DFT results

When lanthanum scandate [R3c, #161] is calculated with DFT-HSE06, the computed smallest direct band-gap energy Eg,dir is 5.87 eV. As measured, LaScO3 (Pnma) has a band gap of 6.0 eV (onset of optical conductivity). When Li4SrP2 [R-3m] is calculated with r²SCAN+rVV10, the E_form is -0.96 eV/atom.